Simulation summary

- ScRu in contact with InAlAs2(001): r2SCAN meta-GGA interface energy -0.48 J/m²
- orthorhombic Yb2Ge (Pnma): r2SCAN meta-GGA volume 25.7 Å³ per atom [experiment: volume 27.43 Å³/atom (diffraction)]
- VW2B4 (Immm): r2SCAN meta-GGA unscreened plasma energy of free electrons 4.88 eV, least unscreened plasma energy over polarisations 4.24 eV, plasmonic quality −ε1/ε2 at 633 nm 0.47, sunlight absorbed by an opaque piece 34 %, daylight through a 10 nm film 24 %, width of hyperbolic range 0.00 eV
- orthorhombic BiCaLi (Pnma): r2SCAN+rVV10 hole mass (along a) 0.11 m_e, hole mass (along c) 0.48 m_e, hole mass (along b) 0.68 m_e
- monoclinic InMgAgSe3 (Cm): GW (G0W0 from r2SCAN) quasiparticle weight at valence top 0.76, quasiparticle weight at conduction bottom 0.80
- triclinic LiFeAsO5H (P-1): r2SCAN+U electrons per atom (filled shells, Fe 3d) 5.6, band centre from the valence band top (filled shells, Fe 3d) -5.51 eV, electrons per atom (filled shells, H 1s) 0.3, band centre from the valence band top (filled shells, H 1s) -5.47 eV, electrons per atom (filled shells, As 4s) 0.5, band centre from the valence band top (filled shells, As 4s) -8.59 eV
- tetragonal Ca2Sr2SbAsO (I4mm), at T = 300 K: r2SCAN+rVV10 median free path (heat carriers) 31 nm, median speed (heat carriers) 2.6 km/s, median lifetime (heat carriers) 11 ps
- tetragonal AlCu3Y2Ge4 (P-4m2): r2SCAN meta-GGA nearest neighbours (Cu–Ge) 2.33 Å, nearest neighbours (Al–Ge) 2.53 Å, nearest neighbours (Y–Cu) 3.10 Å
- cubic Zn7CdSe8 (F-43m), conduction electrons: r2SCAN + SOC Seebeck coefficient at 600 K (doping 1e+18 per cm³) -319 μV/K, Seebeck coefficient at 600 K (doping 1e+19 per cm³) -142 μV/K, Seebeck coefficient at 600 K (doping 1e+20 per cm³) -44 μV/K
- CaAl2Si2-type Cd2BaAs2, carbon at the arsenic position (CAs), in the growth environment that most promotes this defect: r2SCAN+rVV10 with HSE06 band edges formation energy with Fermi level in mid gap 3.35 eV
- monoclinic CsC2N5 (C2/c): r2SCAN meta-GGA elastic constant (C46) 0.9 GPa
- monoclinic IrSiS (P21): r2SCAN meta-GGA energy above hull 41 meV/atom, cohesive energy 5.59 eV/atom, density 8.84 g/cm³, formation energy with spin-orbit coupling -0.666 eV/atom
- orthorhombic PdPt3W2 (Pmm2), (110) face, 9.0-Å-thick slab: DFT-LDA density of states within about 0.2 eV of the Fermi level 0.601 states/eV per atom
- V3GeC (Cmcm), (010) surface, ending in Ge over 2 V: r2SCAN meta-GGA surface energy 2.43 J/m²
- orthorhombic C8H10 (Pbca), biaxially strained by -1.5% in the (100) plane: HSE06+D3 theoretical smallest direct gap 7.119 eV
- orthorhombic KRb2Cl3 (Immm): r2SCAN + SOC valence spin splitting 0.00 meV, valence spin splitting coefficient α 0.00 eV Å, conduction spin splitting 0.00 meV, conduction spin splitting coefficient α 0.00 eV Å